| formula | space group | system | method | remark | result | expt. |
|---|---|---|---|---|---|---|
| LiFeScS3 | R3c | - | r2SCAN+rVV10 | - | E$_{form}$ -1.47 eV atom⁻¹ | - |
| KCuNpS$_{3}$ | No. 63 | - | DFT (r2SCAN) | - | atomic volume 23.8 Å³/atom | volume 23.42 Å³/atom (296 K, diffraction) |
| strontium–oxygen complex in 10 nm thick Ga$_{17}$In$_{19}$N$_{36}$ | - | - | VASP (HSE06 on PBE+U geometries) | - | trap energy E$_{T}$ − E$_{V}$ 0.3920 eV; log₁₀ η$_{int}$ at 10 A/cm² -0.583 % | - |
| TiBeBC | No. 164 | - | r2SCAN+rVV10 | - | magnetic moment 0.00 μB per atom | - |
| Ti3ON2 | Immm | - | DFT (r2SCAN) | - | logarithmic average phonon frequency ω$_{log}$ in r2SCAN 25.9 meV; London magnetic penetration depth of the defect-free crystal 45 nm; clean-limit coherence length (r2SCAN) 19 nm; superconducting gap variation over the Fermi surface (r2SCAN) 85 %; r2SCAN product λ⟨ω²⟩ of EPC constant and mean square phonon frequency 1168 meV² | - |
| YCo$_{5}$P$_{3}$ | No. 62 | - | DFT (r2SCAN) | the magnetic order is undecided | maximum magnetic moment on an individual atom 1.42 μ_B; magnetisation μ$_{0M}$ 0.00 T; modulus of the electron spin polarization P(E$_{F}$) 0.0 %; magnetic energy difference ΔE = E$_{other}$ − E$_{FM}$ (lowest-energy other order) -7 meV per magnetic atom | - |
| AuIn2 | Fm-3m | at 2 GPa | DFT (PBEsol) | without LO-TO splitting | maximum zone-center phonon frequency (no LO-TO splitting) 129 1/cm | - |
| ilmenite-type lithium tantalate | - | - | DD-r2SCANH with spin-orbit coupling | - | difference between the lowest direct and fundamental band gaps (E$_{dir}$ − E$_{g}$) in DD-r2SCANH 0.03 eV | - |
| Sr$_{2}$NbTiO$_{6}$ | No. 123 | (001) biaxial strain, ε = -0.5% | DFT (PBEsol) | - | DOS within ~0.2 eV of E$_{F}$ 0.187 states/eV per atom; strain energy per atom 0.893 meV per atom; mean in-plane stress σ$_{∥}$ (positive = tensile) -2.127 GPa | - |
| Ba2Ca3Mg | P63/mmc | - | DFT (r2SCAN) | - | ρ 2.43 g/cm^3; energy of cohesion 2.00 eV atom⁻¹ | - |
| SrMg$_{3}$Tl | No. 129 | - | DFT (r2SCAN) | - | hyperbolic window width ΔE 0.09 eV; chroma C* 3; L* value 85; colour coordinate a* 1; yellowness (b*) -3; lowest plasma energy E$_{p}$ over electric-field directions 1.53 eV | - |
| TaWC$_{2}$ | No. 187 | neutral Ta on the W site, calculated in a cell of 32 atoms | DFT (PBE) | doubtful | DOS within ~0.4 eV of E$_{F}$ 0.397 states/eV per atom | - |